DFT results

crystal & symmetry & functional & remark & result & measured \\
\hline
Ni2VO3(PO4) & Cm & HSE06 hybrid DFT & - & electronic dielectric constant 3.98; optical refractive index 2.00; birefringence 0.049; electronic zero-frequency reflectivity R(0) 0.110; αe 14.5 Å³ per formula unit & - \\
Sr2FeRuO6 & C2/m, no. 12 & r²SCAN+U and HSE06 & - & electronic dielectric constant 6.28; ionic dielectric constant 28.8; optical refractive index 2.51; birefringence 0.008; electronic zero-frequency reflectivity R(0) 0.185; αe 18.4 Å³ per formula unit & - \\
CsHg(NO3)Cl2 & P63/mmc, no. 194 & HSE06 hybrid DFT & - & electronic dielectric constant 2.66; optical refractive index 1.63; birefringence 0.050; electronic zero-frequency reflectivity R(0) 0.058; αe 14.9 Å³ per formula unit & size of the birefringence = 0.145 (at 546 nm) \\
La3Y13O24 & P1, no. 1 & HSE06 hybrid DFT & - & electronic dielectric constant 3.60; optical refractive index 1.90; birefringence 0.001; electronic zero-frequency reflectivity R(0) 0.096; αe 68.9 Å³ per formula unit & - \\
rhombohedral potassium niobate & - & r2SCAN meta-GGA & - & electronic dielectric constant 4.87; ionic dielectric constant 28.8; optical refractive index 2.21; birefringence 0.098; electronic zero-frequency reflectivity R(0) 0.142; αe 8.75 Å³ per formula unit & KNbO3 (Amm2): electronic permittivity = 4.69, refractive index = 2.33 (at 633 nm), size of the birefringence = 0.1478 (single crystal) \\
Sr4Mn3O10 & Cmce, no. 64 & HSE06 hybrid DFT & - & electronic dielectric constant 4.54; optical refractive index 2.13; birefringence 0.146; electronic zero-frequency reflectivity R(0) 0.130; αe 27.6 Å³ per formula unit & - \\
K3(B12H12)Br & R-3m, no. 166 & r2SCAN meta-GGA & - & electronic dielectric constant 2.88; ionic dielectric constant 4.27; optical refractive index 1.70; birefringence 0.011; electronic zero-frequency reflectivity R(0) 0.067; αe 29.3 Å³ per formula unit & - \\
manganese(II,III) oxide & I41/a, no. 88 & r²SCAN+U and HSE06 & - & electronic dielectric constant 4.89; ionic dielectric constant 6.42; optical refractive index 2.21; birefringence 0.139; electronic zero-frequency reflectivity R(0) 0.142; αe 10.6 Å³ per formula unit & Mn3O4 (I41/amd): refractive index = 2.46; Mn3O4 (hausmannite, I41/amd): size of the birefringence = 0.31 (at 589 nm) \\
NaBa3IrO6 & R-3c & HSE06 hybrid DFT & - & electronic dielectric constant 4.40; optical refractive index 2.10; birefringence 0.056; electronic zero-frequency reflectivity R(0) 0.126; αe 22.4 Å³ per formula unit & - \\
ilmenite-type zinc metagermanate & - & r²SCANh & - & electronic dielectric constant 3.81; min. optical phonon freq. (Γ point) 136 1/cm; top of the phonon spectrum at Γ with the LO–TO correction applied 729 1/cm & - \\
Ba2InAsS5 & Cmc21 & HSE06 hybrid DFT & - & electronic dielectric constant 6.37; optical refractive index 2.52; birefringence 0.423; electronic zero-frequency reflectivity R(0) 0.187; αe 35.5 Å³ per formula unit & - \\
RbH2PO4·H2O & P21/c & HSE06 hybrid DFT & - & electronic dielectric constant 2.19; optical refractive index 1.48; birefringence 0.021; electronic zero-frequency reflectivity R(0) 0.037; αe 8.63 Å³ per formula unit & - \\
CoCrO3 & R-3 & r²SCAN+U and HSE06 & - & electronic dielectric constant 6.20; ionic dielectric constant 3.49; optical refractive index 2.49; birefringence 0.051; electronic zero-frequency reflectivity R(0) 0.182; αe 6.90 Å³ per formula unit & - \\
silica & Ibam, no. 72 & r2SCAN meta-GGA & has imaginary modes & electronic dielectric constant 2.35; optical refractive index 1.53; birefringence 0.010; electronic zero-frequency reflectivity R(0) 0.044; αe 2.87 Å³ per formula unit; highest polar longitudinal optical phonon frequency 1274 1/cm & SiO2 (amorphous): electronic permittivity = 2.25; SiO2 (quartz (amethyst), P3121): size of the birefringence = 0.009 (single crystal); SiO2 (α-cristobalite): refractive index = 1.484 (single value) \\
NaAgF4 & I4/mcm & r2SCAN meta-GGA & - & electronic dielectric constant 2.68; ionic dielectric constant 2.48; optical refractive index 1.64; birefringence 0.079; electronic zero-frequency reflectivity R(0) 0.058; αe 6.77 Å³ per formula unit & - \\
Ag3AuS2 & R32, no. 155 & HSE06 hybrid DFT & - & electronic dielectric constant 6.51; optical refractive index 2.55; birefringence 0.125; electronic zero-frequency reflectivity R(0) 0.191; αe 22.0 Å³ per formula unit & - \\
bismuth scandate & R3m, no. 160 & r2SCAN meta-GGA & - & electronic dielectric constant 4.79; ionic dielectric constant 10.6; optical refractive index 2.19; birefringence 0.074; electronic zero-frequency reflectivity R(0) 0.139; αe 9.77 Å³ per formula unit & - \\
β-barium orthotitanate & - & r2SCAN meta-GGA & - & electronic dielectric constant 3.64; min. optical phonon freq. (Γ point) 47 1/cm; top of the phonon spectrum at Γ with the LO–TO correction applied 825 1/cm; average polar-mode frequency ⟨ω⟩ 129 1/cm & - \\
Ba6Bi2Te3O18 & Immm & HSE06 hybrid DFT & - & electronic dielectric constant 4.20; optical refractive index 2.05; birefringence 0.022; electronic zero-frequency reflectivity R(0) 0.118; αe 56.9 Å³ per formula unit & - \\
Sr2Bi2O5 & Pnma, no. 62 & HSE06 hybrid DFT & - & electronic dielectric constant 3.94; optical refractive index 1.98; birefringence 0.153; electronic zero-frequency reflectivity R(0) 0.109; αe 20.2 Å³ per formula unit & - \\
Ca2PO3N & Pnma, no. 62 & HSE06 hybrid DFT & - & electronic dielectric constant 3.26; optical refractive index 1.81; birefringence 0.041; electronic zero-frequency reflectivity R(0) 0.082; αe 8.85 Å³ per formula unit & - \\
BaP3 & P21/c & HSE06 hybrid DFT & - & electronic dielectric constant 8.41; optical refractive index 2.90; birefringence 0.371; electronic zero-frequency reflectivity R(0) 0.237; αe 17.0 Å³ per formula unit & - \\
cadmium selenide & R3m, no. 160 & r²SCAN and r²SCAN+rVV10 & - & electronic dielectric constant 6.41; ionic dielectric constant 3.26; optical refractive index 2.53; birefringence 0.009; electronic zero-frequency reflectivity R(0) 0.188; αe 8.72 Å³ per formula unit & CdSe (P63mc): refractive index = 2.5 (300 K), size of the birefringence = 0.0195 (single crystal, at 2600 nm); CdSe (wurtzite, P63mc): electronic permittivity = 5.98 (averaged) \\
NaScAs2O7 & C2, no. 5 & r2SCAN meta-GGA & - & electronic dielectric constant 3.13; optical refractive index 1.77; birefringence 0.029; electronic zero-frequency reflectivity R(0) 0.077; αe 14.2 Å³ per formula unit; highest polar longitudinal optical phonon frequency 974 1/cm & - \\